{"compound": "La₇VO₇Se₅", "space_group": "Cmcm", "method": "r2SCAN shifted to the HSE06 gap", "zero-frequency electronic refractive index": 2.27, "optical permittivity ε_opt": 5.17, "optical constant n at 589 nm": 2.38, "optical birefringence (λ → ∞)": 0.112, "birefringence (λ = 589 nm)": 0.155, "photon energy hν at the 1 per micron onset of direct absorption [eV]": 2.35}
{"compound": "Co₂Pd₂Ni", "space_group": "I4mm", "method": "EAM (force field)", "atomic volume [Å^3/atom]": 12.7}
{"compound": "TiFe₆Ga", "space_group": "P4/mmm", "method": "r2SCAN", "Im ε_inter at ħω = 3 eV": 17, "Im ε_inter at ħω = 5 eV": 7.0}
{"compound": "β-LiUO₂(AsO₄)", "space_group": "P-1", "method": "r2SCAN", "number of electrons in occupied 4p states per As atom": 1.1, "occupied As 4p band centre relative to the VBM [eV]": -4.60, "number of electrons in occupied 2p states per O atom": 4.7, "occupied O 2p band centre relative to the VBM [eV]": -2.20}
{"compound": "RbSb(SO4)F2", "space_group": "Pna21", "method": "r2SCAN", "calculated lowest direct bandgap [eV]": 5.53, "calculated Eg^SOC [eV]": 5.26}
{"compound": "Sn₄GeSe₆", "space_group": "C2/m", "method": "GAM", "ΔEf [eV per atom]": -0.23}
{"compound": "Bi₃O₂SeSCl", "space_group": "I4mm", "method": "r2SCAN", "density [g/cm3]": 7.68, "energy above the convex hull of competing phases [meV per atom]": 211, "cohesive energy Ec [eV per atom]": 3.20}
{"compound": "HfZrN2", "space_group": "R-3m", "method": "r2SCAN", "phonon-limited resistivity at room temperature along the most conductive direction (r2SCAN) [μΩ-cm]": 17.71, "resistivity anisotropy ρ_max/ρ_min (r2SCAN)": 1.22, "ρph(77 K) from Ziman's formula with r2SCAN [μΩ-cm]": 2.25, "temperature coefficient of the phonon-limited resistivity at room temperature in r2SCAN [% per K]": 0.409, "electron transport lifetime τtr at room temperature (Drude model, r2SCAN) [fs]": 4.2, "r2SCAN plasma frequency [eV]": 7.88}
{"compound": "Ti8Ge16O47Te", "space_group": "P1", "method": "HSE06", "ΔEf [eV per atom]": -2.11}
{"compound": "Ni₃Ag₃O₄", "space_group": "R-3m", "method": "PBEsol+SOC", "calculated VBM–CBM gap [eV]": 0.00}
{"compound": "Mg₃Ag₄Ge", "space_group": "I4/mmm", "method": "r2SCAN", "width of the hyperbolic region [eV]": 0.00, "average interband contribution to Im(ε) in the 800–2500 nm range": 37}
{"compound": "SiP", "space_group": "P-3m1", "method": "r2SCAN+D3(BJ)", "remark": "without LO-TO splitting", "top zone-centre optical mode [cm-1]": 563, "experiment": "SiP (Cmc21): highest zone-centre phonon = 554 cm⁻¹ (polarised Raman)"}
{"compound": "filled β-Mn-type Mo₃Pt₂N", "method": "PBEsol", "atomic volume [Å^3/atom]": 13.2}
{"compound": "P63/mmc Ru(0001) on P212121 Ag2GeO3(010)", "method": "r2SCAN+rVV10", "minimum interfacial distance [angstrom]": 2.05, "potential step due to the interface dipole [eV]": 0.108}
{"compound": "Pb2(BO3)Br", "space_group": "P321", "method": "r2SCAN", "rms displacement of Br along c at 298 K [angstrom]": 0.150, "rms displacement of Br perpendicular to c at 298 K [angstrom]": 0.186}
{"compound": "Ba₂TiSe₄", "space_group": "I4/mmm", "system": "(100) surface, 7.4 Å thick layer", "method": "PET-OMat-S (machine-learned potential)", "surface formation energy [J m⁻²]": 0.38}